First-principles data

When Ba2GeO2S2(010) surface (P2_1/m) (12.2 Å film) is calculated with DFT (PBEsol), the E_surf is 0.47 J m⁻².

When WRh3 (P6_3/mmc) is calculated with PBEsol+SOC, the relative increase in electrical resistivity with temperature at 300 K is 0.38 % per K, the electrical resistivity at 77 K is 2.5 μΩ·cm, the resistivity of a 8 nm nanowire along the most favorable of the three axes at 300 K is 24 μΩ·cm, the current-weighted MFP at 300 K is 6.6 nm, the τ_Drude (300 K) is 12 fs and the electronic heat conductivity λe at 300 K by the Wiedemann–Franz–Lorenz law is 36 W/mK.

We ran r²SCAN+rVV10 on AgReBr6 (R-3) and found that its volume is 26.7 Å3/atom.

When Sc vacancy in wolframite-type ScNbO4 (P2/c) is calculated with r²SCAN with HSE06 band edges (remark: further charges may be stable), the N_unpaired (q = +2) is 1, the N_unpaired (q = +1) is 0.00 and the N_unpaired (q = -3) is 0.00.

When Na2GaMoF8 (Cmmm) is calculated with r²SCAN+U, the magnetisation μ0M is 0.22 T.

When Au2O(TeO3)2 (Pba2) is calculated with r²SCAN+rVV10, the 5d orbital population per Au atom (occupied states) is 8.8, the centre of gravity of the occupied Au 5d states with respect to the top of the valence band is -3.78 eV, the 5s orbital population per Te atom (occupied states) is 1.4, the centre of gravity of the occupied Te 5s states with respect to the top of the valence band is -8.66 eV, the 5p orbital population per Te atom (occupied states) is 1.9 and the centre of gravity of the occupied Te 5p states with respect to the top of the valence band is -4.68 eV.

When CaZrPbO5 (P-1) is calculated with DFT (r2SCAN), the a-axis lattice constant is 5.524 angstrom, the b-axis lattice constant is 6.346 angstrom, the c-axis length is 7.617 angstrom, the theoretical density is 6.134 g cm⁻³, the mean nearest-neighbour distance is 2.113 angstrom and the minimum distance from Pb to its nearest neighbors is 2.078 angstrom.

When a sheet of ordered In0.5Ga0.5Se0.75Te0.25 (Pm) (1 layer) is calculated with HSE06+D3 (remark: doubtful), the surface IP is 6.37 eV.

When the Ca2SiO4(100) [Pnma]/NaErS2(0001) [R-3m] interface is calculated with r²SCAN+rVV10 with HSE06 band edges (remark: 4f levels left out), the valence band step from the substrate to the film is -1.37 eV and the conduction band step from the substrate to the film is 1.42 eV.

We ran DFT (PBEsol) on NbSn2 (P6_422) and found that its volume is 20.3 Å3/atom. In the lab, NbSn2 (Fddd) shows a volume of 22.19 Å³/atom (diffraction).

When CaLa5In6 (Cmmm) is calculated with DFT (r2SCAN), the intensity reflection coefficient at 450 nm is 59 %, the intensity reflection coefficient at 550 nm is 64 %, the intensity reflection coefficient at 633 nm is 61 % and the intensity reflection coefficient at 650 nm is 60 %.

When Sr3MgRh3(001) surface (Cmcm) (outermost layer half a layer of SrRh, subsurface Sr) is calculated with DFT (r2SCAN), the work function is 2.87 eV.

We ran r²SCAN+rVV10 on amorphous Sn50Ge28W17Al5 oxide (remark: a learned potential made the glass; this method failed its lab check; its conductivities tend to be low) and found that its thermal conductivity (Allen-Feldman, 100 K) is 0.359 W/mK, its thermal conductivity (Allen-Feldman, 150 K) is 0.467 W/mK, its thermal conductivity (Allen-Feldman, 200 K) is 0.538 W/mK, its thermal conductivity (Allen-Feldman, 250 K) is 0.587 W/mK, its thermal conductivity (Allen-Feldman, 400 K) is 0.670 W/mK and its thermal conductivity (Allen-Feldman, 500 K) is 0.697 W/mK.

We ran r²SCAN+U on Sr3CaMnO6 (R-3c) (at 300 K) and found that its 3rd-order/2nd-order force ratio in percent for thermal displacements with classical statistics is 13, its percentage contribution of four-phonon processes to the scattering of heat-carrying phonons is 5 and its tunnelling contribution as a percentage of thermal conductivity is 7.

We ran hybrid DFT (HSE06) on Na5Eu4Si4O16F (I-4) and found that its calculated band gap is 3.51 eV.

When TiV2Se4 (Fdd2) is calculated with DFT (r2SCAN), the largest local spin moment inside an integration sphere is 2.18 μB, the average spin splitting within 1 eV below the valence band maximum is 0.041 eV, the average spin splitting in the lowest 1 eV of unoccupied states is 0.045 eV and the stabilization energy of the best altermagnetic state over the best competing magnetic state is -1.9 meV per magnetic atom.

When K3Li2AlF9 (P-3m1) is calculated with DFT (r2SCAN), the calculated band gap is 0.00 eV.

When La3Pd2Ga3 (P-62m) is calculated with DFT (r2SCAN), the Bader volume averaged over La sites is 22.6 Å^3, the Bader volume averaged over Pd sites is 24.0 Å^3 and the Bader volume averaged over Ga sites is 25.1 Å^3.

We ran r²SCAN+rVV10 with HSE06 band edges on the PdS(101) [P4_2/m]/CdTe(110) [F-43m] interface and found that its valence band step from the substrate to the film is -0.47 eV and its conduction band step from the substrate to the film is -0.88 eV.

We ran r²SCAN+rVV10 on ordered MgSnAs0.5P1.5 (C2) and found that its maximum phonon frequency is 385 cm-1, its maximum ωLO(Γ) is 385 cm-1, its DOS-weighted average phonon frequency ωav is 219 cm-1, its equivalent Debye temperature for the first phonon frequency moment is 420 K, its maximum phonon gap width Δω_max is 22 cm-1 and its vibrational energy at 0 K is 40.7 meV/atom.

We ran HSE06+SOC on holes in Cu3AsSeS3 (Cm) and found that its peak relaxation-time-normalized power factor at 300 K is 15 ×10¹⁰ W/(m K² s), its peak relaxation-time-normalized power factor at 600 K is 47 ×10¹⁰ W/(m K² s) and its peak relaxation-time-normalized power factor at 900 K is 84 ×10¹⁰ W/(m K² s).

When Tl2TiO5 (Pbam) is calculated with hybrid DFT (HSE06), the calculated Eg (direct) is 1.90 eV, the calculated band gap in the presence of spin-orbit coupling is 1.83 eV, the theoretical density is 8.76 g cm⁻³ and the formation energy with respect to competing phases is 4 meV/atom.

We ran HSE06+D3 on cubic BTO (Pm-3m) and found that its ΔEf is -3.35 eV atom⁻¹. In experiments on BaTiO3 (α), the formation enthalpy is -1651.8 kJ/mol (298 K).

We ran DFT (r2SCAN) on strontianite (SrCO3) (Pnma) (at 600 K) and found that its phonon thermal conductivity in the b direction inside one 100 nm grain is 1.7 W/mK and its single-grain lattice thermal conductivity κl (c axis, 100 nm grain) is 1.7 W/mK.